Cd6S3SeTe2 [P3m1]
functional: PET-OMAD-S (machine-learned potential)
bulk modulus: 50 GPa

IrS2 [P42/mnm]
functional: DFT-HSE06
volume: 17.3 Å³ per atom
experiment: IrS2 (Pnma): volume 16.54 Å³/atom (diffraction)

MnRuRhGe [F-43m], -1% biaxial strain parallel to (001)
functional: DFT-r2SCAN
volume: 13.5 Å³ per atom

YbMoO4Cl [P-1], 600 K
functional: DFT-r2SCAN
frequency below which heat is carried in 100 nm grains (50%): 48 cm-1
frequency below which heat is carried in 100 nm grains (90%): 231 cm-1

CeOF [P4/nmm]
functional: r²SCAN+U
field gradient Vzz (O): 0.24 ×10²¹ V/m²
field gradient's asymmetry (O): 0.18
quadrupole coupling size (O): 0.147 MHz
highest NQR line (O): 0.044 MHz
field gradient Vzz (F): 0.084 ×10²¹ V/m²
field gradient's asymmetry (F): 0.37

NiGa3 [Pnma]
functional: DFT-r2SCAN
width of hyperbolic range: 0.00 eV
mean interband ε2 from 800 to 2500 nm: 39

Ti3W3Al2C4 [P3m1], -1.6% strain applied along the [0001] axis
functional: DFT-r2SCAN
density of states within about 0.4 eV of the Fermi level: 0.362 states/eV per atom
energy relative to the unstrained cell: 3.204 meV/atom
uniaxial stress, positive in tension: -5.178 GPa

Y2RuPd [P4/mmm]
functional: DFT-r2SCAN
interband ε2 (0.5 eV): 65
interband ε2 (0.75 eV): 34
interband ε2 (1 eV): 22
interband ε2 (1.25 eV): 19
interband ε2 (1.5 eV): 15
interband ε2 (2 eV): 13

Sr2GeS8O28 [P21/c]
functional: DFT-HSE06
calculated band gap: 5.73 eV

AlN, C–S complex (C_N–S_N)
functional: PBE0
remark: at or just beyond a band edge in HSE06
transition level above valence band (0/-1): 6.08 eV
transition level below conduction band (0/-1): 0.24 eV

α-Ga4GeO8
functional: DFT-r2SCAN
rms displacement at 298 K (O, a): 0.076 Å
rms displacement at 298 K (O, b): 0.064 Å
rms displacement at 298 K (O, c): 0.076 Å

Ni(IO3)2·4H2O [P2_1/c]
functional: r²SCAN+rVV10
net magnetic moment: 0.10 μB per atom

MgZrRuRh [P4mm]
functional: DFT-PBEsol
elastic constant C13: 94.44 GPa
elastic constant C33: 239.9 GPa
elastic constant C44: 60.52 GPa
Drude plasma energy (mean over directions): 4.882 eV
Drude plasma energy (in the basal plane): 4.754 eV
Drude plasma energy (along c): 5.127 eV

TaNi2Zn [Fm-3m]
functional: DFT-r2SCAN
colour CIELAB (L*): 76
colour CIELAB (a*): -3
colour CIELAB (b*): 2
colour CIELAB (C*): 4

C2H10ClN2O2P [P2_1]
functional: r²SCAN+rVV10
field gradient Vzz (P): -2.01 ×10²¹ V/m²
field gradient's asymmetry (P): 0.30
field gradient Vzz (Cl): 1.22 ×10²¹ V/m²
field gradient's asymmetry (Cl): 0.90
quadrupole coupling size (Cl): 2.41 MHz
highest NQR line (Cl): 1.36 MHz

LiYMo3O8 [P3m1]
functional: r²SCAN+U
field gradient Vzz (Mo): -14.8 ×10²¹ V/m²
field gradient's asymmetry (Mo): 0.24
quadrupole coupling size (Mo): 7.88 MHz
highest NQR line (Mo): 2.34 MHz